DFT results

Crystal, Symmetry, Case, Functional, Remark, Result, observed
In₃Ti₅, "Cmmm, No. 65", -, r2SCAN, -, energy above hull 26 meV/atom; cohesive energy 4.04 eV/atom; states at Fermi level 0.56 per eV per atom; unenhanced Sommerfeld coefficient 10.64 mJ/(mol K²); density 6.40 g/cm³, -
Mg₆Ge₂Si, "P-62m, No. 189", -, r2SCAN, -, energy above hull 97 meV/atom; cohesive energy 2.73 eV/atom; states at Fermi level 0.14 per eV per atom; unenhanced Sommerfeld coefficient 3.06 mJ/(mol K²); density 2.98 g/cm³, -
GaCe₃Br₃, "Pm-3m, No. 221", -, r2SCAN+rVV10, -, cohesive energy 4.41 eV/atom; states at Fermi level 0.54 per eV per atom; unenhanced Sommerfeld coefficient 8.89 mJ/(mol K²); density 5.49 g/cm³, -
HfFe₂Ba₃O₉, "P-3m1, No. 164", -, r2SCAN+U, -, energy above hull 46 meV/atom; states at Fermi level 0.09 per eV per atom; unenhanced Sommerfeld coefficient 3.3 mJ/(mol K²); density 7.16 g/cm³; formation energy with spin-orbit coupling -2.672 eV/atom, -
amorphous Ta64Mg36 oxide, -, -, r2SCAN+rVV10, a learned potential made the glass, vibrational entropy at 300 K 2.35 k_B per atom; zero-point energy 72.0 meV/atom, -
AgNi₅, "P4/mmm, No. 123", -, PBEsol+DMFT, -, electronic heat capacity coefficient γ 128.88 mJ/(mol K²), -
V₃CrS₆, "P-1, No. 2", -, r2SCAN, -, energy above hull 39 meV/atom; cohesive energy 4.67 eV/atom; states at Fermi level 0.27 per eV per atom; unenhanced Sommerfeld coefficient 6.3 mJ/(mol K²); density 3.88 g/cm³, -
Al₃Ba₂Si₂, "C2/m, No. 12", -, r2SCAN, -, energy above hull 107 meV/atom; cohesive energy 3.77 eV/atom; states at Fermi level 0.35 per eV per atom; unenhanced Sommerfeld coefficient 5.74 mJ/(mol K²); density 3.66 g/cm³, -
GaAl2VO6, R3, -, r2SCAN+U, -, isochoric heat capacity (50 K) 8 J/(mol K); isochoric heat capacity (100 K) 43 J/(mol K); isochoric heat capacity (200 K) 123 J/(mol K); isochoric heat capacity (298 K) 173 J/(mol K); isochoric heat capacity (600 K) 225 J/(mol K); isochoric heat capacity (1000 K) 240 J/(mol K), -
ZnMg₂Y, "Cmcm, No. 63", -, r2SCAN, -, energy above hull 31 meV/atom; cohesive energy 2.47 eV/atom; states at Fermi level 0.43 per eV per atom; unenhanced Sommerfeld coefficient 4.00 mJ/(mol K²); density 3.71 g/cm³, -
Mg3AuZn, Imma, -, r2SCAN, -, energy above hull 101 meV/atom; cohesive energy 2.28 eV/atom; states at Fermi level 0.36 per eV per atom; unenhanced Sommerfeld coefficient 4.20 mJ/(mol K²); density 5.54 g/cm³; formation energy with spin-orbit coupling -0.286 eV/atom, -
PtCo₄Mo, "F-43m, No. 216", -, r2SCAN, -, energy above hull 113 meV/atom; cohesive energy 5.04 eV/atom; states at Fermi level 1.23 per eV per atom; unenhanced Sommerfeld coefficient 17.46 mJ/(mol K²); density 11.89 g/cm³; formation energy with spin-orbit coupling -0.001 eV/atom, -
InZnIr, "Imma, No. 74", -, r2SCAN, -, energy above hull 21 meV/atom; cohesive energy 3.94 eV/atom; states at Fermi level 0.28 per eV per atom; unenhanced Sommerfeld coefficient 2.01 mJ/(mol K²); density 10.72 g/cm³; formation energy with spin-orbit coupling -0.257 eV/atom, -
IrLa₃As, "Cmcm, No. 63", -, r2SCAN+rVV10, -, energy above hull 112 meV/atom; cohesive energy 5.68 eV/atom; states at Fermi level 0.69 per eV per atom; unenhanced Sommerfeld coefficient 8.15 mJ/(mol K²); density 7.78 g/cm³; formation energy with spin-orbit coupling -0.996 eV/atom, -
ZrCa₃Si₂O₉, "P2₁/c, No. 14", -, r2SCAN, -, isochoric heat capacity (50 K) 36 J/(mol K); isochoric heat capacity (100 K) 110 J/(mol K); isochoric heat capacity (200 K) 213 J/(mol K); isochoric heat capacity (298 K) 268 J/(mol K); isochoric heat capacity (600 K) 336 J/(mol K); isochoric heat capacity (1000 K) 358 J/(mol K), -
SnCe₃Na₃S₈, "R-3m, No. 166", -, r2SCAN+rVV10, -, energy above hull 48 meV/atom; cohesive energy 4.71 eV/atom; states at Fermi level 0.65 per eV per atom; unenhanced Sommerfeld coefficient 22.9 mJ/(mol K²); density 3.82 g/cm³; formation energy with spin-orbit coupling -1.744 eV/atom, -
Sc₆As₅Se, "C2/m, No. 12", -, r2SCAN, -, energy above hull 0.0 meV/atom; cohesive energy 5.09 eV/atom; states at Fermi level 0.19 per eV per atom; unenhanced Sommerfeld coefficient 5.3 mJ/(mol K²); density 4.89 g/cm³, -
Sc4HfTiIn6, I4/mmm, +0.75% biaxial strain in the (001) plane, PBEsol+DMFT, -, electronic heat capacity coefficient γ 34.42 mJ/(mol K²), -
WNbTa₄, "P4/mmm, No. 123", -, PBEsol+DMFT, -, electronic heat capacity coefficient γ 16.434 mJ/(mol K²), -
yttrium nickelate (YNiO3), "R-3c, No. 167", -, PBEsol+DMFT, -, electronic heat capacity coefficient γ 12.435 mJ/(mol K²), -
PtLaO₃, "Pbcm, No. 57", -, r2SCAN, -, isochoric heat capacity (50 K) 25.0 J/(mol K); isochoric heat capacity (100 K) 52.5 J/(mol K); isochoric heat capacity (200 K) 85.5 J/(mol K); isochoric heat capacity (298 K) 102.0 J/(mol K); isochoric heat capacity (600 K) 118.0 J/(mol K); isochoric heat capacity (1000 K) 122.0 J/(mol K), -
MoNb₃Ti, "Cm, No. 8", -, r2SCAN, -, energy above hull 27 meV/atom; cohesive energy 5.96 eV/atom; states at Fermi level 1.12 per eV per atom; unenhanced Sommerfeld coefficient 13.15 mJ/(mol K²); density 8.14 g/cm³, -
AgAu, "Pmmn, No. 59", -, PET-OMAD-S (machine-learned potential), -, lowest optical phonon at the zone centre (negative if imaginary) 57.97 cm⁻¹; mean linear thermal expansion coefficient at 300 K 14.20 10⁻⁶/K; mean Grüneisen parameter at 300 K 2.450; heat capacity at constant pressure at 300 K 50.30 J/(mol K); entropy at 298.15 K 88.70 J/(mol K), "Au0.5Ag0.5 (alloy, Fm-3m): linear thermal expansion coefficient = 16.4 10⁻⁶/K (273 to 373 K, weighing in water at several temperatures)"
Ga₂Cr₅Ti, "P-4m2, No. 115", -, r2SCAN, -, isochoric heat capacity (50 K) 35.2 J/(mol K); isochoric heat capacity (100 K) 112.0 J/(mol K); isochoric heat capacity (200 K) 169.6 J/(mol K); isochoric heat capacity (298 K) 185.6 J/(mol K); isochoric heat capacity (600 K) 196.0 J/(mol K); isochoric heat capacity (1000 K) 198.4 J/(mol K), -